DFT results

Experimentally, unstrained KTaO3 (Pm-3m) has a volume of 12.69 Å³/atom (298 K, diffraction). When cubic perovskite KTaO₃ (biaxially strained by +2% in the (001) plane) is calculated with PW91, the atomic volume is 13.5 Å^3/atom.
When CsPb₂BrF₄ (P3̄m1) is calculated with hybrid DFT (HSE06), the atomic volume is 24.4 Å^3/atom.
We ran rVV10 on NbSiC₂ (P6₃mc) (12 GPa) and found that its atomic volume is 11.9 Å^3/atom.
When RbZnSb₃O₆ (P3) is calculated with DFT (r2SCAN), the atomic volume is 20.8 Å^3/atom.
As measured, KAuF4 (I4/mcm) has a volume of 17.01 Å³/atom (diffraction). When KAuF₄ (I4/mcm) is calculated with optB88-vdW, the atomic volume is 17.2 Å^3/atom.
We ran DFT (r2SCAN) on NaFePd2 (Fm-3m) and found that its atomic volume is 15.1 Å^3/atom.
We ran DFT (r2SCAN) on Ta₂WOsGe₂ (C2) and found that its atomic volume is 15.8 Å^3/atom.
Measurements on InP (F-43m) find a volume of 25.03 Å³/atom (diffraction). When zinc blende InP is calculated with DFT-LDA, the atomic volume is 24.6 Å^3/atom.
We ran DFT (r2SCAN) on Tb₂FeN₃ (Immm) and found that its atomic volume is 12.8 Å^3/atom.
When ScSiCl (P4/nmm) is calculated with DFT (r2SCAN), the atomic volume is 19.2 Å^3/atom.
We ran DFT (r2SCAN) on YMg₂Rh₃ (P4/mmm) and found that its atomic volume is 16.5 Å^3/atom.
In the lab, TiH2 (Fm-3m) shows a volume of 7.25 Å³/atom (diffraction). We ran DFT (PBEsol) on δ-TiH2 (Fm-3m) and found that its atomic volume is 7.0 Å^3/atom.
We ran DFT (PBE) on Li₂Zn (I4/mmm) and found that its atomic volume is 16.0 Å^3/atom.
We ran DFT (PBEsol) on chalcopyrite LiGaTe2 (I-42d) (at 0.5 GPa) and found that its atomic volume is 28.9 Å^3/atom.
When NaLiTaNbO₆ (R3) is calculated with PW91, the atomic volume is 12.4 Å^3/atom.
In the lab, PdCu (Pm-3m) shows a volume of 13.34 Å³/atom (diffraction). When B2 PdCu (Pm-3m) is calculated with DFT (PBE), the atomic volume is 13.7 Å^3/atom.
When In₂GaAlP₄ (R3m) is calculated with GFN1-xTB (tight binding), the atomic volume is 23.9 Å^3/atom.
We ran DFT (PBE) on KLiBeF4 (P63) and found that its atomic volume is 14.3 Å^3/atom.
In the lab, Li (Fm-3m) shows a volume of 21.35 Å³/atom (diffraction). We ran DFT-LDA on Li (Fm3̄m) and found that its atomic volume is 18.7 Å^3/atom.
When KScTe₂ (R3̄m) is calculated with r²SCAN+rVV10, the atomic volume is 31.9 Å^3/atom.
We ran DFT (r2SCAN) on Sc₂TcAu (Fm3̄m) and found that its atomic volume is 17.7 Å^3/atom.
We ran DFT (PBE) on LiBaGdTe₃ (Cmcm) and found that its atomic volume is 33.2 Å^3/atom.
When unstrained WIr (Pmma) is measured, the volume is 14.78 Å³/atom (diffraction). We ran PET-OMat-S (machine-learned potential) on B19 WIr (Pmma) (-0.75% biaxial strain in the (001) plane) and found that its atomic volume is 15.0 Å^3/atom.
When GeVF₆ (R3̄) is calculated with r²SCAN+U, the atomic volume is 12.2 Å^3/atom.
When Nb₃V (Fm3̄m) is calculated with BLYP, the atomic volume is 17.7 Å^3/atom.
We ran r²SCAN+rVV10 on GeBrF (Pnma) and found that its atomic volume is 22.4 Å^3/atom.
We ran DFT (r2SCAN) on Y4Rh4Si7 (Cmcm) and found that its atomic volume is 17.7 Å^3/atom.
When Ni₄Sn₃P₉ (R3) is calculated with DFT (r2SCAN), the atomic volume is 16.8 Å^3/atom.
Experiment gives SiC (R3m) a volume of 10.33 Å³/atom (diffraction). We ran PET-OMAD-S (machine-learned potential) on SiC (P-6m2) and found that its atomic volume is 10.9 Å^3/atom.
When BaCrO4 (Pnma) is measured, the volume is 15.38 Å³/atom (diffraction). When BaCrO₄ (I4₁/a) is calculated with DFT (r2SCAN), the atomic volume is 15.7 Å^3/atom.
We ran DFT (PBE) on ordered Ga₀.₅Al₀.₅N (R3̄m) and found that its atomic volume is 9.2 Å^3/atom.
When BaAl₂S₄ (Fddd) is calculated with DFT (r2SCAN), the atomic volume is 25.5 Å^3/atom.